1. BaHgSn [P6₃/mmc, no. 194]: DFT-r2SCAN V/N 34.2 Å³/atom [lab value: volume 33.17 Å³/atom (diffraction)]